Calculations on alpha-magnesium antimonide with PET-OMAD-S (machine-learned potential) yield a volume of 25.7 Å³ per atom. Experiment gives it a volume of 26.18 Å³/atom (diffraction).
With r2SCAN, we obtain for hexagonal vanadium diboride a volume of 7.8 Å³ per atom. In the lab, it shows a volume of 7.82 Å³/atom (diffraction).
With r2SCAN, we obtain for L11 PtCu [R-3m] a volume of 13.6 Å³ per atom.
With PBEsol, we obtain for Hf2Ge [I4/mcm, No. 140] (under biaxial strain of -1.2% in the (001) plane) a volume of 18.5 Å³ per atom.
Calculations on EuAu [Pnma] with r2SCAN yield a volume of 27.1 Å³ per atom.
Calculations on LaCo4B [Cmmm, No. 65] (treated as non-magnetic) with r2SCAN yield a volume of 12.5 Å³ per atom.
Calculations on Zn2Pb [Fm-3m] with WC yield a volume of 23.3 Å³ per atom.
With PBEsol, we obtain for MgNiB [Pnma] a volume of 11.5 Å³ per atom.